- orthorhombic perovskite VCaO3, double counting: following, kelvin: 600: PBEsol+DMFT at 600 K, paramagnetic paramagnet's gap by DMFT 0.0 eV, mass enhancement by DMFT 2.0, electronic heat capacity coefficient γ by DMFT, per formula unit 12.3 mJ/(mol K²), paramagnet's largest lasting local moment along one axis by DMFT 0.5 μB, largest instantaneous local moment along one axis by DMFT 1.58 μB; vs experimental value: VCaO3 (Pnma): Sommerfeld coefficient 9.25 mJ/(mol K²) (below 20 K, by heat-pulse calorimetry, on a polycrystal)